Calculated properties

| formula | space group | system | functional | result | measured |
|---|---|---|---|---|---|
| InSb2Se4Br | C2/m | on the r2SCAN+rVV10 structure | an optimally tuned hybrid with spin-orbit coupling | calculated minimum direct energy gap 1.60 eV | band gap = 1.35 eV (UV-vis diffuse reflectance) |
| NpScK2Se4 | P2/m | - | HSE06 | calculated minimum direct energy gap 1.27 eV | - |
| Zr4ThBa2N8 | R-3m | - | HSE06 | calculated minimum direct energy gap 1.01 eV | - |
| ordered Sn0.1Ge0.2Si0.7 | I-4m2 | - | HSE06 | calculated minimum direct energy gap 0.60 eV; calculated band gap in the presence of spin-orbit coupling 0.51 eV | - |